HSE run on SrZrTeO6 (space group No. 163) finished: theoretical band gap = 4.81 eV
HSE run on InGa6P7 (space group No. 119), ε_biax = +2% in the (110) plane finished: theoretical band gap = 1.99 eV
DD-RSH-CAM run on Dy2O3 (space group Ia-3) (remark: 4f levels left out) finished: theoretical band gap = 6.89 eV; vs measured: band gap 4.9 eV (optical edge)
HISS run on ordered Ba0.5Sr0.5GaAl (space group No. 99) finished: theoretical band gap = 0.00 eV
r²SCAN run on PdSbAs (space group No. 198) finished: theoretical band gap = 0.00 eV
HSE run on CuMn10N8 (space group No. 12) finished: theoretical band gap = 0.00 eV
rVV10 run on SnSeS (space group P-3m1), 2 + 2 superlattice finished: theoretical band gap = 0.45 eV; vs measured: SnSeS (alloy, P-3m1): band gap 1.59 eV (nanostructure, diffuse reflectance)
r2SCAN+rVV10 run on Fr2KLuCl6 (space group No. 225) finished: theoretical band gap = 5.74 eV
HSE06+D3(BJ) run on ZrPt3S3Se5 (space group No. 6) finished: theoretical band gap = 0.40 eV
HSE run on SiGe5 (space group No. 11) finished: theoretical band gap = 0.91 eV
B3LYP+SOC run on BeGaAlSe4 (space group I-4), -0.8% biaxial strain in the (001) plane finished: theoretical band gap = 2.83 eV
revM11 run on CdHg5S2Se4 (space group No. 1) finished: theoretical band gap = 4.40 eV
HSE06+D3 run on orthorhombic Cs2SO4 finished: theoretical band gap = 7.24 eV
LDA run on MgTiRhTl (space group No. 216) finished: theoretical band gap = 0.54 eV
HSE run on Mg5Bi2 (space group C2/c) finished: theoretical band gap = 0.00 eV
TM run on Sn2VMo2S10 (space group No. 164) finished: theoretical band gap = 0.00 eV